Formula  Space group  Theory  Remark  Result  measured
KFeO3  Fd-3m  PBE  -  max. atomic moment 2.07 μB; volume magnetization μ0M 0.56 T; unsigned degree of spin polarisation at EF 100 %; energy gain of the FM state over the most stable alternative spin configuration 14 meV per magnetic atom  -
Nb2PI2  No. 164  r2SCAN+rVV10  -  max. atomic moment 0.55 μB; volume magnetization μ0M 0.00 T; unsigned degree of spin polarisation at EF 0.0 %; energy gain of the FM state over the most stable alternative spin configuration -25 meV per magnetic atom  -
Cs2LiFe2S4  No. 5  r²SCAN  -  max. atomic moment 3.38 μB; volume magnetization μ0M 0.00 T; energy gain of the FM state over the most stable alternative spin configuration -216 meV per magnetic atom  -
HfFe5  No. 186  r²SCAN  -  max. atomic moment 3.12 μB; volume magnetization μ0M 1.73 T; unsigned degree of spin polarisation at EF 10 %; energy gain of the FM state over the most stable alternative spin configuration 170 meV per magnetic atom  -
Mn3Co2NiP3  No. 38  PBE  -  max. atomic moment 2.63 μB; volume magnetization μ0M 0.96 T; unsigned degree of spin polarisation at EF 65 %; energy gain of the FM state over the most stable alternative spin configuration 81 meV per magnetic atom  -
NiScO3  No. 146  r2SCAN+U+rVV10  -  max. atomic moment 1.56 μB; volume magnetization μ0M 0.23 T; energy gain of the FM state over the most stable alternative spin configuration 12.5 meV per magnetic atom  -
Sc5Ga3  Cmcm  r²SCAN  -  max. atomic moment 0.09 μB; volume magnetization μ0M 0.02 T; unsigned degree of spin polarisation at EF 10 %; energy gain of the FM state over the most stable alternative spin configuration 0.0 meV per magnetic atom  -
iridium(IV) fluoride (IrF4)  No. 43  r²SCAN  -  max. atomic moment 0.45 μB; volume magnetization μ0M 0.18 T; energy gain of the FM state over the most stable alternative spin configuration 2 meV per magnetic atom  -
CuMnCrO4  P2/m  r2SCAN+U  -  max. atomic moment 2.80 μB; volume magnetization μ0M 0.83 T; energy gain of the FM state over the most stable alternative spin configuration 1 meV per magnetic atom  -
V3Al  No. 123  r²SCAN  -  max. atomic moment 1.86 μB; volume magnetization μ0M 0.00 T; unsigned degree of spin polarisation at EF 0.0 %; energy gain of the FM state over the most stable alternative spin configuration -179 meV per magnetic atom  -
MnO2  I41/amd  r2SCANh  -  max. atomic moment 2.49 μB; volume magnetization μ0M 0.00 T; energy gain of the FM state over the most stable alternative spin configuration -39 meV per magnetic atom  MnO2 (P42/mnm): ordered moment 2.34 μB (for Mn)
Co5Mo7N12  No. 162  r²SCAN  the magnetic order is undecided  max. atomic moment 2.29 μB; volume magnetization μ0M 0.15 T; unsigned degree of spin polarisation at EF 58 %; energy gain of the FM state over the most stable alternative spin configuration -18.6 meV per magnetic atom  -
CsCrBrCl2  No. 140  r2SCAN+U+rVV10  -  max. atomic moment 3.49 μB; volume magnetization μ0M 0.34 T; energy gain of the FM state over the most stable alternative spin configuration 15 meV per magnetic atom  -
Mn2Ta2O9  No. 1  r2SCAN+U  -  max. atomic moment 2.58 μB; volume magnetization μ0M 0.00 T; energy gain of the FM state over the most stable alternative spin configuration -1 meV per magnetic atom  -
K2MgMnF6  No. 123  r2SCAN+U  -  max. atomic moment 4.18 μB; volume magnetization μ0M 0.00 T; energy gain of the FM state over the most stable alternative spin configuration -28 meV per magnetic atom  -
Fe3VO6  No. 33  r2SCAN+U  -  max. atomic moment 3.90 μB; energy gain of the FM state over the most stable alternative spin configuration -178.9 meV per magnetic atom  -
Cs2RbCrO4  No. 59  r2SCAN+U  the magnetic order is undecided  max. atomic moment 0.78 μB; volume magnetization μ0M 0.06 T; energy gain of the FM state over the most stable alternative spin configuration 0.0 meV per magnetic atom  -
Mn2AlSi  No. 139  r²SCAN  -  max. atomic moment 2.98 μB; unsigned degree of spin polarisation at EF 0.0 %  -
KCuCr2Se4  No. 5  r²SCAN  the magnetic order is undecided  max. atomic moment 3.00 μB; volume magnetization μ0M 0.42 T; energy gain of the FM state over the most stable alternative spin configuration 0.0 meV per magnetic atom  -
Rb3Mn2Cl7  I4/mmm  r2SCAN+U  -  max. atomic moment 4.45 μB; volume magnetization μ0M 0.00 T; energy gain of the FM state over the most stable alternative spin configuration -32 meV per magnetic atom  ordered moment 4.3 μB (Sr3Ti2O7 type, for Mn, along c, precipitated from solution, neutron diffraction)
TlMnCrO4  P1  r2SCAN+rVV10  the magnetic order is undecided  max. atomic moment 2.58 μB; volume magnetization μ0M 0.23 T; energy gain of the FM state over the most stable alternative spin configuration -18 meV per magnetic atom  -
Rb5Fe3Cl12  No. 1  r2SCAN+U+rVV10  -  max. atomic moment 4.04 μB; volume magnetization μ0M 0.00 T; energy gain of the FM state over the most stable alternative spin configuration -2 meV per magnetic atom  -
LaBiCo2O6  P4mm  r²SCAN  -  max. atomic moment 2.63 μB; volume magnetization μ0M 0.00 T; energy gain of the FM state over the most stable alternative spin configuration -264 meV per magnetic atom  -
Ba2Mn2O5  No. 5  r²SCAN  -  max. atomic moment 3.11 μB; volume magnetization μ0M 0.00 T; energy gain of the FM state over the most stable alternative spin configuration -86 meV per magnetic atom  -
Ba5Pb3O  I4/mcm  PBE  -  max. atomic moment 0.16 μB; volume magnetization μ0M 0.03 T; unsigned degree of spin polarisation at EF 15 %; energy gain of the FM state over the most stable alternative spin configuration 4 meV per magnetic atom  -
UNF2  No. 63  r2SCAN+rVV10  the magnetic order is undecided  max. atomic moment 0.97 μB; volume magnetization μ0M 0.23 T; energy gain of the FM state over the most stable alternative spin configuration 0.0 meV per magnetic atom  -
copper thiochromite (CuCr2S4)  No. 14  PBE  -  max. atomic moment 2.68 μB; volume magnetization μ0M 0.53 T; unsigned degree of spin polarisation at EF 50 %; energy gain of the FM state over the most stable alternative spin configuration 31 meV per magnetic atom  CuCr2S4 (spinel, Fd-3m): saturation moment per atom 0.71 μB
RbCa(O2)3  No. 200  r²SCAN  the magnetic order is undecided  max. atomic moment 0.31 μB; volume magnetization μ0M 0.00 T; energy gain of the FM state over the most stable alternative spin configuration -6 meV per magnetic atom  -
U2AlC2  No. 166  r²SCAN  the magnetic order is undecided  max. atomic moment 1.79 μB; volume magnetization μ0M 0.33 T; unsigned degree of spin polarisation at EF 6 %; energy gain of the FM state over the most stable alternative spin configuration 0.9 meV per magnetic atom  -
CeTcSi2  No. 11  PBE  -  max. atomic moment 0.41 μB; volume magnetization μ0M 0.08 T; unsigned degree of spin polarisation at EF 20 %; energy gain of the FM state over the most stable alternative spin configuration 3 meV per magnetic atom  -
Hf2Ni21Be6  No. 225  r²SCAN  the magnetic order is undecided  max. atomic moment 0.58 μB; volume magnetization μ0M 0.12 T; unsigned degree of spin polarisation at EF 57 %  -
Mn3Pt  No. 139  r²SCAN  -  max. atomic moment 3.90 μB; volume magnetization μ0M 0.00 T; unsigned degree of spin polarisation at EF 0.0 %; energy gain of the FM state over the most stable alternative spin configuration -209.6 meV per magnetic atom  Mn3Pt (phase not stated): ordered moment 3 μB (for Mn, 77 K, atomically ordered)